With r2SCAN+D4, we obtain for orthorhombic tetraarsenic triselenide (As4Se3) in Pnma a volume of 29.9 Å³/atom.

With r2SCAN+rVV10, we obtain for Rb2HfI6 in P-3m1 a volume of 41.6 Å³/atom.

Measurements on TaB2 (P6/mmm) find a volume of 8.98 Å³/atom (diffraction). Calculations on AlB2-type tantalum diboride in P6/mmm with PET-OMAD-S (machine-learned potential) yield a volume of 9.0 Å³/atom.

In experiments on CsB3O5 (P212121), the volume is 13.49 Å³/atom (diffraction). With r2SCAN, we obtain for tetragonal cesium triborate (CsB3O5) in P41 a volume of 15.3 Å³/atom.